Calculated properties

At the r2SCAN meta-GGA level, La<sub>2</sub>Pd<sub>4</sub>BiAs<sub>3</sub> (P-4m2) shows a real permittivity ε′ at 633 nm of 2.6 and an ε″(633 nm) of 15.

At the r2SCAN meta-GGA level, LaSn2 (Cmmm) shows a maximum phonon wavenumber of 158 1/cm, an average phonon wavenumber of 95 1/cm, a Debye temperature from the mean phonon frequency of 183 K, a largest gap in the phonon spectrum of 0 1/cm, a zero-point energy of 17.7 meV per atom and a heat capacity per unit mass at constant volume and 298 K of 0.195 J/(g K).

At the r²SCAN+rVV10 level, PbGeTe2 (Pm) shows an average volume per atom of 32.1 Å3/atom.

According to DFT-LDA, HfTe<sub>2</sub> (P6<sub>3</sub>mc) (+0.8% isotropic strain within the (0001) plane) has a calculated energy band gap of 0.00 eV.

According to r²SCAN+U+rVV10 shifted to the HSE06 gap, TiICl<sub>2</sub> (P-1) has a calculated absorption edge offset above E<sub>g</sub> of 0.07 eV, an optical absorption edge at 10 μm⁻¹ (direct transitions only) of 3.45 eV, an α<sub>dir</sub>(589 nm) of 0.00 per μm and an ideal solar conversion efficiency of a 0.5 micron thick PV cell without phonon-assisted absorption of 11.9 %.

According to r2SCAN meta-GGA, Co4Pd3Ni (Immm) has an average volume per atom of 12.5 Å3/atom.

According to r2SCAN meta-GGA, ordered Mg<sub>0.5</sub>Zn<sub>0.5</sub>Se<sub>0.5</sub>S<sub>0.5</sub> (P3m1) has a root mean square atomic displacement (Mg, ∥ c, 298 K) of 0.119 Å, a r.m.s. amplitude of thermal vibration of Mg transverse to the c-axis at T = 298 K of 0.111 Å, a root mean square atomic displacement (Zn, ∥ c, 298 K) of 0.114 Å, a r.m.s. amplitude of thermal vibration of Zn transverse to the c-axis at T = 298 K of 0.114 Å, a root mean square atomic displacement (Se, ∥ c, 298 K) of 0.103 Å and a r.m.s. amplitude of thermal vibration of Se transverse to the c-axis at T = 298 K of 0.100 Å.

At the HSE06 hybrid DFT level, Ba<sub>4</sub>Be<sub>3</sub>SiO<sub>6</sub>N<sub>2</sub> (Pmna) shows a calculated E<sub>g</sub>^dir of 4.26 eV.

At the band alignment (HSE06, as a correction to r²SCAN+rVV10) level, Ba<sub>3</sub>HfTa<sub>4</sub>O<sub>15</sub> (100) (P4/mbm) (against: InP) (remark: a learned potential puts a cut that couldn't be used 0.41 J/m² lower) shows a HSE06 conduction band offset relative to InP for the most stable surface of 1.06 eV, a HSE06 valence band offset (hole barrier) from InP at the most stable surface of 1.32 eV and a minimum band offset relative to InP (HSE06) of 1.06 eV.

According to DFT-LDA, Sc8C3NS3 (R-3m) (remark: doubtful: the average over energy may be far from the value at the Fermi level itself, and can even change the other way) has a mean density of states in a window of roughly ±0.4 eV centred on E<sub>F</sub> of 0.363 states/eV per atom.

According to r2SCAN meta-GGA, Ba<sub>6</sub>PtNi (10-10) (P-31c) (film thickness 13.2 Å) has an avg. NN distance r<sub>NN</sub> of 3.028 Å, a separation of the film's two opposite outermost atomic planes of 11.26 Å and a separation of the closest pair of atoms of 2.917 Å.

At the r2SCAN meta-GGA level, Ag<sub>2</sub>CuSnS<sub>4</sub> (Fmm2) shows an average volume per atom of 22.1 Å3/atom.

According to r2SCAN meta-GGA, ordered Zr<sub>0.25</sub>Ti<sub>0.75</sub>N (Pm-3m) has an enthalpy of formation of -1.87 eV atom⁻¹.

According to r2SCAN meta-GGA, Heusler Co<sub>2</sub>MnGa (Fm-3m) (+1% isotropic strain within the (111) plane) has an average volume per atom of 11.6 Å3/atom.

According to r2SCAN meta-GGA, ZnPt<sub>12</sub>O<sub>16</sub> (Fm-3) has a bulk modulus B of 235 GPa.

According to r²SCAN+rVV10 with HSE06 band edges, P63/mmc Ru(10-11) on Fm-3m SrO(100) (remark: this method failed a lab check: a barrier's change between two metals on one substrate) has an n-type Schottky barrier height of 2.23 eV and a p-type Schottky barrier height of 2.54 eV.

At the DFT (PBEsol) level, neutral V<sub>Sc</sub> (8-fold site) in Sc<sub>5</sub>Si<sub>3</sub> (P6<sub>3</sub>/mcm) (32-atom supercell) shows a mean density of states in a window of roughly ±0.4 eV centred on E<sub>F</sub> of 0.675 states/eV per atom.

According to DFT (PBEsol), MoV<sub>2</sub>Te<sub>4</sub> (C2/m) (remark: doubtful) has an average distance from the Mo site to its 8 nearest neighbors of 2.749 Å.

At the r2SCAN meta-GGA level, NaBTeO<sub>5</sub> (Pna2<sub>1</sub>) shows a bulk modulus B of 116 GPa.

At the r²SCAN with HSE06 band edges level, Pr on Sr's site in Sr2MgMoO6 (I4/m) (in the growth that favours it most) (remark: further charges may be stable; Its formation energy is below zero at every Fermi level, so either the crystal takes up this defect in bulk, or a competing phase that would limit it isn't listed) shows a defect formation enthalpy with the Fermi energy at midgap of -1.35 eV.

At the r2SCAN meta-GGA level, YAl<sub>2</sub>Ge<sub>2</sub> (0001) (P-3m1) shows a vacuum work function of 4.13 eV.

According to B3LYP, Ag5IO6 (R-3c) has a calculated energy band gap of 1.44 eV. Measurements on it find a band gap of 1.4 eV (optical).

At the r²SCAN+rVV10 with HSE06 band edges level, V<sub>Sc</sub> in Sc<sub>2</sub>TeSe<sub>2</sub> (Immm) shows a trap level E<sub>t</sub> − E<sub>v</sub> (+1/-3) of 0.23 eV and a trap depth E<sub>c</sub> − E<sub>t</sub> (+1/-3) of 1.10 eV.

According to DFT (PBEsol), TiNbGaAl (Pmmm) (+2% isotropic strain within the (100) plane) has an average volume per atom of 15.9 Å3/atom.

At the DFT (PBEsol) level, ZrVSb (I4/mmm) shows a mean density of states in a window of roughly ±0.2 eV centred on E<sub>F</sub> of 0.634 states/eV per atom.

According to r2SCAN meta-GGA, NdMg<sub>12</sub> (I4/mmm) has a bulk modulus B of 41 GPa.

According to mTASK, CaAl<sub>2</sub>Te<sub>4</sub> (100) (I422) (film thickness 12.0 Å) has a calculated minimum direct band gap of 3.317 eV.

According to r2SCAN meta-GGA, Mg<sub>2</sub>Pt<sub>3</sub>O<sub>8</sub> (C2/m) has an elastic modulus c<sub>11</sub> of 155 GPa, an elastic modulus c<sub>12</sub> of 70.0 GPa, an elastic modulus c<sub>13</sub> of 122 GPa, an elastic modulus c<sub>22</sub> of 284 GPa, an elastic modulus c<sub>23</sub> of 107 GPa and an elastic modulus c<sub>33</sub> of 293 GPa.

According to DFT (PBEsol), YNiAuZn (R3m) (remark: without LO-TO splitting) has a highest Γ-point phonon frequency of 221 1/cm.

At the r2SCAN meta-GGA level, TiMnSb (P4/nmm) shows an average volume per atom of 18.5 Å3/atom.

According to r2SCAN meta-GGA, AcZrAsO<sub>2</sub> (Cmcm) has a main component V<sub>zz</sub> of the EFG tensor at Ac of 30.4 ×10²¹ V/m², an EFG asymmetry (Ac) of 0.73, a main component V<sub>zz</sub> of the EFG tensor at Zr of -26.8 ×10²¹ V/m², an EFG asymmetry (Zr) of 0.00, a Zr NQCC (absolute value) of 114 MHz and a highest Zr NQR frequency of 34.2 MHz.

At the r2SCAN meta-GGA level, HfFe<sub>2</sub>Pd<sub>8</sub> (C2/m) shows an average volume per atom of 14.9 Å3/atom.